TiVMn (space group Amm2) | DFT-r2SCAN | ΔE_hull: 59 meV per atom | crystal binding energy relative to isolated atoms: 4.29 eV atom⁻¹ | DOS(E_F): 0.71 per eV per atom | γ_bare: 5.01 mJ/(mol K²) | theoretical density: 5.99 g/cm^3
FeWP2 (space group P63/mmc) | PBEsol+DMFT | Sommerfeld coefficient γ: 7.908 mJ/(mol K²)
TiIrZn2 (space group F-43m) | PBEsol+DMFT | Sommerfeld coefficient γ: 8.024 mJ/(mol K²)
Pt8Cu2Au (space group C2/m) | DFT-r2SCAN | ΔE_hull: 55 meV per atom | crystal binding energy relative to isolated atoms: 5.20 eV atom⁻¹ | DOS(E_F): 0.99 per eV per atom | γ_bare: 25.5 mJ/(mol K²) | theoretical density: 19.14 g/cm^3 | formation energy with SOC: -0.049 eV atom⁻¹
ordered Ta0.5Nb2.5W (space group I4/mmm) | DFT-r2SCAN | ΔE_hull: 31 meV per atom | crystal binding energy relative to isolated atoms: 7.02 eV atom⁻¹ | DOS(E_F): 1.07 per eV per atom | γ_bare: 10.12 mJ/(mol K²) | theoretical density: 12.08 g/cm^3 | formation energy with SOC: -0.008 eV atom⁻¹
Y5AlGe5 (space group Cmcm) | DFT-r2SCAN | ΔE_hull: 5 meV per atom | crystal binding energy relative to isolated atoms: 4.87 eV atom⁻¹ | DOS(E_F): 0.45 per eV per atom | γ_bare: 11.7 mJ/(mol K²) | theoretical density: 5.70 g/cm^3
NiPdO3 (space group Imm2) | r²SCAN+U | ΔE_hull: 123 meV per atom | DOS(E_F): 0.05 per eV per atom | γ_bare: 0.60 mJ/(mol K²) | theoretical density: 6.45 g/cm^3
Ti3GaC2 MAX phase | DFT-r2SCAN | vibrational contribution to the entropy at 50 K: 6.0 J/(mol K) | vibrational contribution to the entropy at 100 K: 24.0 J/(mol K) | vibrational contribution to the entropy at 200 K: 69.0 J/(mol K) | vibrational contribution to the entropy at 298 K: 109.2 J/(mol K) | vibrational contribution to the entropy at 600 K: 198.6 J/(mol K) | vibrational contribution to the entropy at 1000 K: 271.2 J/(mol K)
CuPt3O8 (space group R-3m) | r²SCAN+U+rVV10 | ΔE_hull: 122 meV per atom | DOS(E_F): 0.01 per eV per atom | γ_bare: 0.2 mJ/(mol K²) | theoretical density: 9.32 g/cm^3 | formation energy with SOC: -0.568 eV atom⁻¹
ordered Mo0.5W0.5Co4Pt (space group Pmn21), superlattice with a 2 + 2 repeat | PBEsol+DMFT | Sommerfeld coefficient γ: 55.290 mJ/(mol K²)
beta-gallium(III) oxide (Ga2O3) (space group C2/m) | PET-OMAD-S (machine-learned potential) | lowest zone-center optical phonon frequency (negative if imaginary): 104.1 cm-1 | mean linear thermal expansivity at room temperature: 5.904 ×10⁻⁶ K⁻¹ | Grüneisen constant γ at room temperature: 0.989 | C_p at room temperature: 94.00 J/(mol K) | entropy (298.15 K): 91.00 J/(mol K) [measured: linear thermal expansion coefficient = 7 10⁻⁶/K, heat capacity = 22.433 cal/(mol K) (298 K), standard entropy = 20.23 cal/(mol K) (298 K)]
perovskite strontium molybdate(IV) (SrMoO3) (space group Pm-3m) | DFT-r2SCAN | ΔE_hull: 0.0 meV per atom | crystal binding energy relative to isolated atoms: 5.83 eV atom⁻¹ | DOS(E_F): 0.28 per eV per atom | γ_bare: 3.25 mJ/(mol K²) | theoretical density: 6.07 g/cm^3 [measured: density = 6.12 g/cm³ (perovskite, from unit-cell volume); SrMoO3 (Imma): Sommerfeld coefficient = 7.9 mJ/(mol K²) (roughly, from the heat capacity, on single crystals)]
BeGePAs (space group I212121) | PET-OMAD-S (machine-learned potential) | lowest zone-center optical phonon frequency (negative if imaginary): 110.8 cm-1 | mean linear thermal expansivity at room temperature: 5.589 ×10⁻⁶ K⁻¹ | Grüneisen constant γ at room temperature: 0.702 | C_p at room temperature: 82.64 J/(mol K) | entropy (298.15 K): 94.80 J/(mol K)
Ti2Ag3 (space group P4/nmm) | PBEsol+DMFT | Sommerfeld coefficient γ: 17.580 mJ/(mol K²)
ordered CeW0.5Mo0.5N3 (space group P21/c) | DFT-r2SCAN | ΔE_hull: 1 meV per atom | crystal binding energy relative to isolated atoms: 6.18 eV atom⁻¹ | DOS(E_F): 0.55 per eV per atom | γ_bare: 6.50 mJ/(mol K²) | theoretical density: 8.83 g/cm^3 | formation energy with SOC: -1.154 eV atom⁻¹
Hf2InC (space group R3m) | DFT-r2SCAN | ΔE_hull: 29 meV per atom | crystal binding energy relative to isolated atoms: 6.47 eV atom⁻¹ | DOS(E_F): 0.21 per eV per atom | γ_bare: 2.00 mJ/(mol K²) | theoretical density: 11.41 g/cm^3 | formation energy with SOC: -0.793 eV atom⁻¹ [measured: Hf2InC (211 MAX phase, P63/mmc): Sommerfeld coefficient = 3.4 mJ/(mol K²) (low-temperature heat capacity); Hf2InC (P63/mmc): density = 11.57 g/cm³ (theoretical density from lattice parameters)]